| compound | symmetry | case | functional | result | expt. |
|---|---|---|---|---|---|
| trigonal Pb4MgSnTe6 | P-3m1, No. 164 | on the lattice of Pb4CdSnTe6 | MACE-MPA-0 (machine-learned potential) | elastic tensor component C44 28.90 GPa | - |
| orthorhombic NaAlSnO4 | Cmc21, No. 36 | - | a learned potential, on a structure that the potential relaxed and DFT didn't | V_MLIP (MLIP-relaxed geometry, not DFT-relaxed) 10.45 A^3/atom; formation energy from a machine-learning potential on its own relaxed structure without DFT relaxation -2.397 eV/atom; MLIP energy above competing phases (MLIP-relaxed structure, no DFT relaxation) 145 meV/atom | - |
| trigonal V2WI12 | P-31m, No. 162 | - | r2SCAN+rVV10 | max. atomic moment 1.97 Bohr magnetons; μ0M 0.00 T | - |
| hexagonal WC | - | -2.4% uniaxial strain along [0001] | PBE | cell volume per atom 10.3 A^3/atom | unstrained WC (P-6m2): volume = 10.38 Å³/atom (diffraction) |
| GdVRu4Si3 | P4/nmm | - | r2SCAN | E-modulus 274 GPa | - |
| monoclinic ClOF | Cc, No. 9 | - | r2SCAN+rVV10 | decomposition energy (negative if stable) 34 meV/atom | - |
| rock-salt PbTe | Fm-3m | +0.5% biaxial strain in the (001) plane | PBEsol | lowest zone-center optical phonon frequency (negative if imaginary) 38.26 cm⁻¹ | - |
| orthorhombic PBrCl2 | Pnma, No. 62 | - | PBE+D3 | volumetric mass density 2.53 g/cc | - |
| monoclinic Mn4Ni7Cu2Ge3 | Cm, No. 8 | - | r2SCAN | max. atomic moment 3.65 Bohr magnetons; μ0M 1.10 T; absolute spin polarisation at the Fermi level 4 %; energy of the lowest non-ferromagnetic order relative to the ferromagnetic state 31.6 meV per magnetic atom | - |
| monoclinic HfPtSe4 | C2/m, No. 12 | two-dimensional crystal, 1 layer | PBE+D3(BJ) | cleavage energy Ecl 0.42 J m-2 | - |
| tetragonal La2CeNiO6 | P4/mmm, No. 123 | - | r2SCAN+U | volumetric mass density 6.71 g/cc; decomposition energy (negative if stable) 78 meV/atom | - |
| rhombohedral Ca2PI | R-3m, No. 166 | - | GLLB-SC | theoretical direct gap Eg,dir 3.488 eV | - |